Simulation summary

- Mo₀.₉₅Pt₀.₀₅S₂ (space group R3m, no. 160), statistically disordered mixed crystal: hybrid DFT (HSE06) calculated band gap 0.88 eV
- high-cristobalite aluminium phosphate: GW (G0W0 from HSE06) calculated band gap 9.25 eV [experimental value: AlPO4 (phase not stated): optical gap = 8.1 eV]
- VTeS (space group C2/m, no. 12): hybrid DFT (HSE06) calculated band gap 0.00 eV
- copper fluorosilicate (CuSiF₆) (space group P1̄, no. 2), on the lattice of CuGeF6: hybrid DFT (HSE06) calculated band gap 4.71 eV
- Ag₈V (space group I4/mmm, no. 139): WC calculated band gap 0.00 eV
- Cd₃Pb₂SeTe₄ (space group I4mm, no. 107), at 3 GPa: DFT (r2SCAN) calculated band gap 0.00 eV
- α-phosphorus sesquisulfide (space group Pnma, no. 62): DFT (LDA) calculated band gap 2.05 eV
- Ba₅P₄ (space group Cmce, no. 64): hybrid DFT (HSE06) calculated band gap 1.58 eV
- K3NaTl2Br6 (space group C2/m): hybrid DFT (HSE06) calculated band gap 4.36 eV
- LaPS (space group Pnma, no. 62): DFT (r2SCAN) calculated band gap 0.49 eV
- SnTe₃ (space group P4/mmm, no. 123): hybrid DFT (HSE06) calculated band gap 0.00 eV
- CaSnSe2 (space group R-3m): hybrid DFT (HSE06) calculated band gap 1.45 eV
- AlGaScN₃ (space group P3m1, no. 156), -0.5% uniaxial strain along [1-100]: DFT (PBEsol) calculated band gap 1.26 eV
- CaRbCsBr₄ (space group I4mm, no. 107): hybrid DFT (HSE06) calculated band gap 5.39 eV
- ReMnSr₂O₆ (space group Fm3̄m, no. 225): DFT (PBEsol) (remark: doubtful) calculated band gap 0.00 eV
- InTi₄N₂S (space group P6̄m2, no. 187), -1.2% biaxial strain in the (11-20) plane: HSEsol calculated band gap 0.00 eV
- rock salt rubidium hydride (space group Fm3̄m, no. 225): LAK calculated band gap 3.29 eV [experimental value: band gap = 4.91 eV (powder, optical transmission)]
- bismuth diselenide (BiSe₂) (space group P1̄, no. 2): HSE12+SOC calculated band gap 0.57 eV
- CaZn₃C₄O₁₂ (space group R32, no. 155): hybrid DFT (HSE06) calculated band gap 6.00 eV
- 2-manganese tetraphosphide: r2SCANh calculated band gap 1.34 eV [experimental value: MnP4 (monoclinic 8-layer (8L), C2/c): band gap = 0.28 eV (single crystal, thermal gap, twice the resistivity activation energy, resistivity vs temperature)]
- PuSc₂Br₆ (space group C2/m, no. 12): hybrid DFT (HSE06) calculated band gap 0.58 eV
- caesium bismuthide (Cs₃Bi) (space group Fm3̄m, no. 225): hybrid DFT (HSE06) calculated band gap 0.96 eV [experimental value: band gap = 0.55 eV (β)]
- MoAl₂O₆ (space group Pbcn, no. 60): DFT (r2SCAN) calculated band gap 1.97 eV
- InSbTe3 (space group Pnma): HSE06+D3(BJ) calculated band gap 0.89 eV
- In₂Au₃MgY₃ (space group Amm2, no. 38): DFT (r2SCAN) calculated band gap 0.00 eV
- Ru₄BiCa₃O₁₄ (space group R3̄m, no. 166): hybrid DFT (HSE06) calculated band gap 0.77 eV
- CuPtPS₂ (space group Cmc2₁, no. 36): hybrid DFT (HSE06) calculated band gap 0.82 eV
- Tl4SrBr6 (space group R-3c): r2SCAN+rVV10 calculated band gap 3.41 eV
- AuSrAs (space group P6̄m2, no. 187), +1.2% biaxial strain in the (0001) plane: hybrid DFT (HSE06) calculated band gap 0.00 eV
- Ru₃Ir₃Nb₂ (space group P6̄m2, no. 187), 1 + 1 superlattice: MVS calculated band gap 0.00 eV
- W₆La₃PbO₂₄ (space group P1, no. 1): hybrid DFT (HSE06) calculated band gap 2.30 eV
- Ta₃Si₄ (space group I4/mmm, no. 139): HISS+SOC calculated band gap 0.00 eV